Ta2Zr5 (space group I4/mmm) / PET-MAD-S 1.6 (machine-learned potential) / bulk modulus B: 85 GPa
MoF4 (space group Fdd2) / r²SCAN+U / bulk modulus B: 24 GPa
CaAgAuSi2 (space group I-4m2) / r2SCAN meta-GGA / bulk modulus B: 96 GPa
ZrAuIn (space group P-6m2) / HSE06 hybrid DFT / bulk modulus B: 122 GPa
Fe(C3H6O)2(SCN)2 (space group P-1) / r²SCAN+rVV10 / bulk modulus B: 14 GPa
TiTc (space group Pm-3m) / DFT (PBEsol) / bulk modulus B: 222 GPa
Sr5Ti2N6 (space group P-1) / r2SCAN meta-GGA / bulk modulus B: 80 GPa
Sc4NiPt2 (space group R-3m) / r2SCAN meta-GGA / bulk modulus B: 116 GPa
BaPtGe (space group P2_13) / r2SCAN meta-GGA / bulk modulus B: 73 GPa
HfTi4Ru5 (space group P4/mmm) / r2SCAN meta-GGA / bulk modulus B: 224 GPa
In(TeO3)F (space group P2_1/c) / r²SCAN+rVV10 / bulk modulus B: 39 GPa
MnTi4Se8 (space group C2/m) / r2SCAN meta-GGA / bulk modulus B: 46 GPa
C16H16O14U (space group P-1) / r²SCAN+rVV10 / bulk modulus B: 23 GPa
Mg2In3Sn2 (space group P-1) / r2SCAN meta-GGA / bulk modulus B: 46 GPa
epsilon-CoSi / r2SCAN meta-GGA / bulk modulus B: 247 GPa; vs expt.: bulk modulus 207 GPa
YZr4N6 (space group Cmcm) / r2SCAN meta-GGA / bulk modulus B: 217 GPa